Calculations on InGa5P3As3 [P3m1] with optB88-vdW yield a volume of 23.7 Å³ per atom. With Stillinger-Weber (force field), we obtain for Zn4SSe3 [Cm] a volume of 22.1 Å³ per atom. With HSEsol, we obtain for orthorhombic Mg$_2$ZnO$_3$ [Pnma] a volume of 9.2 Å³ per atom. With r²SCAN, we obtain for Sc5Co4Pt [P4/mmm] a volume of 16.0 Å³ per atom. Calculations on monoclinic lutetium niobate (LuNbO$_4$) [C2/m] with r²SCAN yield a volume of 14.8 Å³ per atom. With PET-MAD-S 1.6 (machine-learned potential), we obtain for orthorhombic InGa$_2$N$_3$ [Imm2] ((100) in-plane biaxial strain of +2%) a volume of 13.0 Å³ per atom. Calculations on cubic Na$_3$SbO$_3$ [I-43m] with r²SCAN yield a volume of 15.1 Å³ per atom. Calculations on tetragonal gadolinium oxyfluoride (GdOF) [P4/nmm] with HSE yield a volume of 12.3 Å³ per atom. With MEAM (force field), we obtain for FeCoNi2 [P4/mmm] (+2% biaxial strain in the (001) plane) a volume of 11.5 Å³ per atom. With rVV10, we obtain for nevskite (bismuth monoselenide) (ε_[1-100] = +0.75%, uniaxial) a volume of 31.1 Å³ per atom. Measurements on unstrained BiSe (Fm-3m) find a volume of 26.87 Å³/atom (diffraction). Calculations on trigonal Cs$_3$Nb$_2$BiO$_9$ [P-3m1] with MACE-MPA-0 (machine-learned potential) yield a volume of 15.8 Å³ per atom. With r²SCAN, we obtain for monoclinic Y(SH)S [P2$_1$/m] a volume of 19.2 Å³ per atom. Calculations on tetragonal AgCuHgGeSe$_4$ [I-4] with BEEF-vdW yield a volume of 26.5 Å³ per atom. With r²SCAN, we obtain for cubic Pb$_2$AlTaO$_6$ [Fm-3m] ((001) in-plane biaxial strain of -2%) a volume of 11.9 Å³ per atom. With r²SCAN, we obtain for trigonal In$_7$Si$_2$ [P-3m1] a volume of 25.8 Å³ per atom. With PET-OMat-S (machine-learned potential), we obtain for Ni6PtGe4 [P3m1] a volume of 13.4 Å³ per atom. With r²SCAN, we obtain for tetragonal ZrAg$_2$Ga [I4/mmm] a volume of 18.1 Å³ per atom. Calculations on rock-salt CaS [Fm-3m] with optB88-vdW yield a volume of 22.8 Å³ per atom. Experimentally, it has a volume of 23.03 Å³/atom (diffraction). With r2SCAN+rVV10, we obtain for orthorhombic C$_5$H$_6$OS$_2$ [Pna2$_1$] a volume of 10.7 Å³ per atom. Calculations on zircon terbium vanadate with r2SCAN+rVV10 yield a volume of 13.3 Å³ per atom. When it is measured, the volume is 13.58 Å³/atom (diffraction). Calculations on Zn2PBr [I-42d] with HSE yield a volume of 24.0 Å³ per atom. Calculations on tetragonal SrPt$_2$In$_7$ [I4/mmm] with r²SCAN yield a volume of 24.6 Å³ per atom. Calculations on orthorhombic SrCaZnP$_2$ [Cmc2$_1$] with HSE yield a volume of 24.4 Å³ per atom. Calculations on tetragonal Mg$_3$Sn$_2$ZnO$_6$ [P4mm] with r2SCAN+D3(BJ) yield a volume of 15.7 Å³ per atom. Calculations on rhombohedral Tl$_2$MnGeBr$_6$ [R-3] with r2SCAN+U+rVV10 yield a volume of 30.2 Å³ per atom. Calculations on zinc-blende cadmium sulfide [F-43m] with r²SCAN yield a volume of 25.4 Å³ per atom. When it is measured, the volume is 24.81 Å³/atom (diffraction). With rev-vdW-DF2, we obtain for Hf4ZrSe8Te2 [P3m1] a volume of 25.9 Å³ per atom. With GFN1-xTB (tight binding), we obtain for monoclinic zirconium trisulfide (ZrS$_3$) [P2$_1$/m] (ε_[100] = +2%, uniaxial) (remark: doubtful: it relaxed to a cell whose proportions differ from the given one's by over 8%) a volume of 19.2 Å³ per atom. With r²SCAN, we obtain for W2Fe21B6 [Fm-3m] a volume of 10.4 Å³ per atom. Calculations on orthorhombic SnGeSi [Imm2] with SevenNet-l3i5 (machine-learned potential) yield a volume of 25.9 Å³ per atom. With GGA-PBEsol, we obtain for MoTa2Nb4 [C2/m] (at 6 GPa) a volume of 16.7 Å³ per atom. With r²SCAN, we obtain for hexagonal lutetium (Lu) [P6$_3$/mmc] ((11-20) in-plane biaxial strain of +3%) a volume of 30.3 Å³ per atom. Experimentally, unstrained Lu (P63/mmc) has a volume of 29.50 Å³/atom (diffraction).